First-principles data

compound & space group & system & measured & functional & atomic volume [A^3/atom] \\
\hline
Sc2InN3 & P3m1 & - & - & GGA-PBEsol & 14.6 \\
Be & P6_3/mmc & +1.2% uniaxial deformation along [0001] & unstrained Be (P63/mmc): volume = 8.11 Å³/atom (diffraction) & r²SCAN & 8.0 \\
Cd2SiGeAs4 & I-4 & - & - & GGA-PBEsol & 24.4 \\
Ru3Al & Pm-3n & - & - & PET-OMAD-S (machine-learned potential) & 13.7 \\
ZnCl2 & Pna21 & - & ZnCl2 (P21/c): volume = 25.10 Å³/atom (diffraction) & r²SCAN+rVV10 & 24.2 \\
TlPbBi & P3m1 & - & - & r²SCAN+rVV10 & 30.7 \\
sudburyite (PdSb) & P6_3/mmc & ε_biax = +2% in the (0001) plane & unstrained PdSb (P63/mmc): volume = 20.10 Å³/atom (diffraction) & PBE+rVV10L & 21.2 \\
fluorite-type LaH2 & Fm-3m & - & volume = 15.09 Å³/atom (diffraction) & r²SCAN & 15.2 \\
rocksalt SrO & Fm-3m & under 3 GPa & SrO (Fm-3m) at ambient pressure: volume = 17.18 Å³/atom (diffraction) & GGA-PBEsol & 16.4 \\
NiMo & Pm-3m & - & - & GGA-PBEsol & 12.9 \\
AlB2-type YB2 & - & - & volume = 12.12 Å³/atom (diffraction) & r²SCAN & 12.1 \\
PdPtGeSi & Pmn2_1 & 2/2 superlattice & - & PET-OMAD-S (machine-learned potential) & 15.3 \\
Ge3AsTe2 & R-3m & - & - & r²SCAN+rVV10 & 26.1 \\
PdAuCu2Sn2 & I4mm & - & - & PET-OMAD-S (machine-learned potential) & 17.0 \\
PbSnBr4 & Pmc21 & - & - & r²SCAN+rVV10 & 30.4 \\
MnF4 & Pmmn & - & - & r²SCAN+U & 11.7 \\
Sr2NI & R-3m & - & volume = 26.69 Å³/atom (150 K, diffraction) & GGA-PBEsol & 26.2 \\
Lu3SbF12 & R3 & - & - & r²SCAN & 18.3 \\
NbF4 & I4/mmm & - & - & r²SCAN+rVV10 & 13.1 \\
cubic K2SiF6 & Fm-3m & - & volume = 14.95 Å³/atom (298 K, diffraction) & SevenNet-0 (machine-learned potential) & 15.7 \\
TaGe3 & I4/mmm & - & - & r²SCAN & 17.1 \\
BaCd & Pm-3m & - & - & GGA-PBEsol & 35.7 \\
DyMgPd & P-62m & - & - & r²SCAN & 21.4 \\
NaAgBi2S4 & P2/m & - & - & r²SCAN & 23.0 \\
HgF & I4/mmm & - & volume = 18.25 Å³/atom (diffraction) & r²SCAN & 18.5 \\
Tl2Zn3Se2S2 & P-4m2 & - & - & r²SCAN+rVV10 & 23.3 \\
BaZr(AsO4)2 & C2/m & - & - & r²SCAN+rVV10 & 15.6 \\
TiNb4Cu & P4/nmm & - & - & r²SCAN & 16.8 \\
NaLiY2O4 & C2 & - & - & r²SCAN & 13.2 \\
InAl2BP4 & Pm & - & - & GGA-PBE & 19.5 \\
γ-glycine (C2H5O2N) & - & - & volume = 7.80 Å³/atom (173 K, diffraction) & r²SCAN+D4 & 7.6 \\
SrFeAlO4 & C2/m & - & - & r²SCAN+U+rVV10 & 10.8 \\